| Compound | Symmetry | Case | Functional | Remark | Result | expt. |
|---|---|---|---|---|---|---|
| Co2SnTi | P4/mmm | - | PBEsol | - | density of states within about 0.2 eV of the Fermi level 0.770 states/eV per atom; mean Fermi velocity 1.956 10⁵ m/s; spin polarisation near the Fermi level -29.24 %; largest spin moment on one atom 0.741 μB | Co2SnTi (Fm-3m): ordered moment 1.03 μB (for Co, Moment per Co) |
| CuGaMn | - | (11-20)-cut slab, about 8 Å thick, with lithium in place of the outermost copper | PBEsol | - | density of states within about 0.2 eV of the Fermi level 0.739 states/eV per atom; spin polarisation near the Fermi level -55.61 %; largest spin moment on one atom 3.144 μB | - |
| AuBaSn3 | I4mm | biaxially strained by -3% in the (001) plane | HSE06 | - | density of states within about 0.2 eV of the Fermi level 0.208 states/eV per atom | - |
| MnP-type GeNi | - | -3% (001) biaxial strain, out-of-plane dimension fixed | r²SCAN | - | density of states within about 0.2 eV of the Fermi level 0.298 states/eV per atom; energy relative to the unstrained cell 29.36 meV/atom; mean in-plane stress, positive in tension -12.79 GPa | - |
| Zr3S5Te | P3m1 | +1.5% uniaxial strain along [11-20] | rVV10 | - | density of states within about 0.2 eV of the Fermi level 0.245 states/eV per atom; energy relative to the unstrained cell 1.604 meV/atom; uniaxial stress, positive in tension 1.499 GPa | - |
| Cu3Mn | R-3m | - | optB86b-vdW | not the ground state | density of states within about 0.2 eV of the Fermi level 0.632 states/eV per atom; mean Fermi velocity 3.686 10⁵ m/s; spin polarisation near the Fermi level -39.12 %; largest spin moment on one atom 3.340 μB | - |
| As2LaNiPd | I-4m2 | biaxially strained by +1% in the (110) plane | r²SCAN | - | density of states within about 0.2 eV of the Fermi level 0.384 states/eV per atom; energy relative to the unstrained cell 1.655 meV/atom; mean in-plane stress, positive in tension 1.380 GPa | - |
| CoNZn3 | P4/mmm | uniaxial strain ε = +2% along [001] | LDA (VWN) | - | density of states within about 0.2 eV of the Fermi level 0.439 states/eV per atom; spin polarisation near the Fermi level -9.23 %; largest spin moment on one atom 0.536 μB | - |
| BCuMgRh2 | P4/mmm | lattice parameters set to MgRh2PtB values | HSE06 | - | density of states within about 0.2 eV of the Fermi level 0.091 states/eV per atom | - |
| Mo3Nb4Ni2 | P-3m1 | - | r²SCAN+rVV10 | - | density of states within about 0.2 eV of the Fermi level 1.047 states/eV per atom | - |
| RhRu2 | R32 | - | vdW-DF-C09 | - | density of states within about 0.2 eV of the Fermi level 0.862 states/eV per atom | - |
| PdPtZnZr | I-4m2 | - | revTPSS | - | density of states within about 0.2 eV of the Fermi level 0.434 states/eV per atom; mean Fermi velocity 2.454 10⁵ m/s | - |
| MgTiH6 | R-3 | - | PBEsol | - | density of states within about 0.2 eV of the Fermi level 0.244 states/eV per atom | - |
| HfN5Nb4 | I4/m | - | PBEsol | - | density of states within about 0.2 eV of the Fermi level 0.311 states/eV per atom; shear modulus (Hill average) 145.4 GPa; Young's modulus (Hill average) 377.5 GPa; elastic constant C11 557.2 GPa; elastic constant C12 197.1 GPa; elastic constant C13 134.4 GPa | - |
| MgHf4N5 | I4/m | - | MS0 | - | density of states within about 0.2 eV of the Fermi level 0.199 states/eV per atom | - |
| Au5Sc | F-43m | - | HSE06 | doubtful: the k-mesh, or the interpolation on it, may be too coarse | density of states within about 0.2 eV of the Fermi level 0.519 states/eV per atom | - |
| In3Ni5 | Cmmm | biaxially strained by -0.8% in the (010) plane | HSE06 | doubtful: the k-mesh, or the interpolation on it, may be too coarse | density of states within about 0.2 eV of the Fermi level 0.417 states/eV per atom | - |
| Nb2Pd | I4/mcm | - | optB86b-vdW | - | density of states within about 0.2 eV of the Fermi level 1.120 states/eV per atom | - |
| Ag7Ni3 | C2/m | - | r²SCAN | doubtful: the average over energy may be far from the value at the Fermi level itself, and can even change the other way | density of states within about 0.2 eV of the Fermi level 0.639 states/eV per atom | - |
| rock-salt HgSe | Fm-3m | - | r²SCAN | - | density of states within about 0.2 eV of the Fermi level 0.513 states/eV per atom; mean Fermi velocity 5.973 10⁵ m/s | - |
| Si2Zr | P6/mmm | - | HSE06 | - | density of states within about 0.2 eV of the Fermi level 0.433 states/eV per atom; mean Fermi velocity 8.739 10⁵ m/s | - |
| AuCu4In | Cmmm | on the lattice of AuAg4In | r²SCAN+rVV10 | - | density of states within about 0.2 eV of the Fermi level 0.309 states/eV per atom | - |
| PtSe6TiV | P3m1 | lattice parameters set to VSnPtSe6 values | r²SCAN+rVV10 | - | density of states within about 0.2 eV of the Fermi level 0.402 states/eV per atom; spin polarisation near the Fermi level 55.33 %; largest spin moment on one atom 1.623 μB | - |
| Ir5CuAl4 | P4/mmm | - | HSE06 | - | density of states within about 0.2 eV of the Fermi level 0.154 states/eV per atom | - |